| crystal | space group | case | method | remark | result | expt. |
|---|---|---|---|---|---|---|
| rhombohedral ordered AlP0.5Sb0.5 | R3m, No. 160 | - | DFT-PBEsol | without LO-TO splitting | highest-frequency Γ mode without LO–TO splitting 427 1/cm | - |
| trigonal SnGeSiO6 | P312, No. 149 | - | DFT-r2SCAN | - | formation energy relative to the convex hull 63 meV atom⁻¹; cohesive energy per atom 5.38 eV/atom; D_calc 6.06 g/cm3; E_form (SOC) -2.170 eV/atom | - |
| hexagonal NbCr2 | P6_3/mmc, No. 194 | - | DFT-r2SCAN | metallic, and in good metals electrons carry most of the heat | K/μ 3.65; speed of longitudinal sound waves 6.37 km s⁻¹; transverse elastic wave velocity vt 2.85 km s⁻¹; average sound speed v_avg 3.22 km s⁻¹; Debye temperature TD 399 K; κph,min 1.2 W/m·K | NbCr2 (Fd-3m): mean speed of sound 3.695 km/s (from measured elastic moduli), Debye temperature 454 K |
| C13H12F3N5 | P-1 | - | r2SCAN+rVV10 | - | ΔE(VB1–VB2) 0.20 eV | - |
| YBiO2I2 | - | Te substituting for I (next to 1 Bi, 4 I, 4 O and 4 Y) in a sheet, 1 in 8 | r2SCAN+D3(BJ) | - | ΔE_sub 2.39 eV | - |
| amorphous Al42Ti30Zr16La12 oxide | - | - | r2SCAN+rVV10 | a learned potential made the glass | material density 4.391 g/cm3; elastic modulus 128.768 GPa; average cation CN 5.703; average bond length d_avg 2.051 Å; formation energy per atom -3.407 eV/atom | - |
| NaP | P212121 | N on P's site, site 4a at 0.11 0.56 0.53 | DFT-HSE06 | - | (+/0) level relative to the valence band maximum 0.13 eV; (+/0) level's depth below the conduction band minimum 1.42 eV; (0/−) level relative to the valence band maximum 1.51 eV; (0/−) level's depth below the conduction band minimum 0.04 eV | - |
| orthorhombic Si2(CN2)N2 | Aea2, No. 41 | Ti_i, equilibrated with the crystal's decomposition phases | r2SCAN with HSE06 band edges | - | defect formation energy at the valence band maximum (q = -2) 12.67 eV; defect formation energy at the valence band maximum (q = -3) 18.65 eV; defect formation energy at the valence band maximum (q = -4) 25.03 eV | - |
| Y2ScMg | Imm2 | - | DFT-r2SCAN | - | Y 4d projected DOS at the Fermi level (states/eV per Y atom) 1.18; Sc 3d projected DOS at the Fermi level (states/eV per Sc atom) 1.20 | - |
| rhombohedral Fe6CoGe | R-3m, No. 166 | - | DFT-r2SCAN | - | average volume per atom 11.8 Å³ per atom | - |
| orthorhombic RbI3 | Pnma, No. 62 | - | r2SCAN+rVV10 | - | cV(298 K) 0.212 J g⁻¹ K⁻¹ | - |
| cubic Sr2Ca6Pd | Fm-3m, No. 225 | - | DFT-r2SCAN | - | interband ε2 averaged over 800–2500 nm 26 | - |
| γ-In2Se3 | - | (11-20) face, outermost layer Se, subsurface Se and In6Se6 | r2SCAN+rVV10 | - | surface energy 0.48 J/m^2 | - |
| cubic SrCaAuSb | F-43m, No. 216 | - | DFT-PBEsol | - | hole conductivity effective mass (directional harmonic mean) 0.095 mₑ; G_VRH 24.58 GPa; E_VRH 62.74 GPa; elastic stiffness constant C11 93.44 GPa; elastic stiffness constant C12 23.34 GPa | - |
| cubic TiPtZnIn | F-43m, No. 216 | - | optB88-vdW | - | average vF 3.454 10⁵ m/s | - |
| orthorhombic Ca2SiO4 | Pbam, No. 55 | - | SevenNet-0 (machine-learned potential) | - | ΔHf -2.81 eV/atom | Ca2SiO4 (larnite, P21/c): formation enthalpy -3.4158 eV/atom (298 K) |
| hexagonal TiCrAlC | P6_3mc, No. 186 | - | DFT-r2SCAN | - | magnitude of CQ(Cr) 3.22 MHz; highest NQR transition frequency for Cr 1.76 MHz; Vzz at the Al nucleus -3.87 ×10²¹ V/m²; asymmetry parameter of the electric field gradient at Al 0.10; magnitude of CQ(Al) 13.7 MHz; highest NQR transition frequency for Al 4.10 MHz | - |
| Ba3Cd3SbAs2H3 | R3 | - | WC | - | hole conductivity effective mass (directional harmonic mean) 1.072 mₑ | - |
| triclinic C6H4O4N2·H2O | P-1, No. 2 | (10-2) face | r2SCAN+rVV10 | - | VBM depth below vacuum 6.56 eV | - |
| orthorhombic Rb2SiAs2 | Ibam, No. 72 | electron carriers | HSE06 with spin–orbit coupling | - | Seebeck coefficient at 900 K and a carrier concentration of 1e+18 cm⁻³ -718 μV K⁻¹; Seebeck coefficient at 900 K and a carrier concentration of 1e+19 cm⁻³ -520 μV K⁻¹; Seebeck coefficient at 900 K and a carrier concentration of 1e+20 cm⁻³ -325 μV K⁻¹; Seebeck coefficient at 900 K and a carrier concentration of 1e+21 cm⁻³ -149 μV K⁻¹ | - |
| hexagonal VSe | P6_3/mmc, No. 194 | biaxially strained by -1.6% in the (0001) plane | DFT-PBEsol | not the ground state | calculated bandgap 0.00 eV | - |
| tetragonal NdZnSbO | P4/nmm, No. 129 | - | DFT-HSE06 | 4f levels left out | calculated bandgap 0.82 eV | - |
| monoclinic K2TeI4Cl2 | C2/m, No. 12 | - | r2SCAN+rVV10 | - | Vzz at the K nucleus -1.05 ×10²¹ V/m²; asymmetry parameter of the electric field gradient at K 0.12; magnitude of CQ(K) 1.53 MHz; highest NQR transition frequency for K 0.766 MHz; Vzz at the Te nucleus 22.0 ×10²¹ V/m²; asymmetry parameter of the electric field gradient at Te 0.01 | - |
| KRhSn | P4/nmm | - | DFT-r2SCAN | - | D_calc 5.21 g/cm3; energy relative to competing phases -57 meV atom⁻¹; cohesive energy per atom 3.57 eV/atom; DOS at the Fermi level 0.14 per eV per atom | - |
| B1 CaSe | - | - | r2SCAN+rVV10 | - | average volume per atom 25.8 Å³ per atom | - |
| rhombohedral Y2SiTe | R-3m, No. 166 | - | r2SCAN+rVV10 | - | average volume per atom 27.3 Å³ per atom | - |
| monoclinic YSc3O6 | P2_1/m, No. 11 | N_O, on the 2e position, fractional coordinates 0.92, 0.25, 0.59 | r2SCAN with HSE06 band edges | - | (3+/2+) level's depth below the conduction band minimum 3.98 eV; (2+/+) level relative to the valence band maximum 0.96 eV; (2+/+) level's depth below the conduction band minimum 3.31 eV; (+/0) level relative to the valence band maximum 1.60 eV; (+/0) level's depth below the conduction band minimum 2.67 eV | - |
| NiInF6 | P-1 | - | DFT-HSE06 | - | calculated smallest valence-to-conduction band separation at the same k-point 3.08 eV | - |
| Y3Ni2Sn4 | C2/m | - | DFT-r2SCAN | - | mean Bader atomic volume of yttrium 17.0 Å³; mean Bader atomic volume of nickel 16.2 Å³; mean Bader atomic volume of tin 30.0 Å³ | - |
| rhombohedral Zr2VFe3 | R-3m, No. 166 | ↑↑ spin arrangement | DFT-PBEsol | - | average volume per atom 14.0 Å³ per atom | - |
| triclinic C2H7CeO8S | P-1, No. 2 | - | r2SCAN+rVV10 | - | mean atoms-in-molecules (AIM) charge on Ce 2.33 e; mean atoms-in-molecules (AIM) charge on H 0.40 e; mean atoms-in-molecules (AIM) charge on C 0.80 e; mean atoms-in-molecules (AIM) charge on O -1.35 e; mean atoms-in-molecules (AIM) charge on S 4.09 e | - |
| C14 HfAl2 | P63/mmc | - | r2SCAN with spin–orbit coupling | The undoped crystal's own electrons and holes change the coefficient by 10 μV/K or more up to 10²¹ per cm³ at 300 K, up to 10²¹ at 600 K and up to 10²¹ at 900 K, and the second set's often at heavier doping and lower temperature too. Those values, of which some even have their sign reversed, hang on the overlap, and on giving electrons and holes the same relaxation time. HSE06 gives these bands no gap | S_undoped(300 K) with DOS scattering -26 μV K⁻¹; S_undoped(600 K) with DOS scattering -38 μV K⁻¹; S_undoped(900 K) with DOS scattering -38 μV K⁻¹ | - |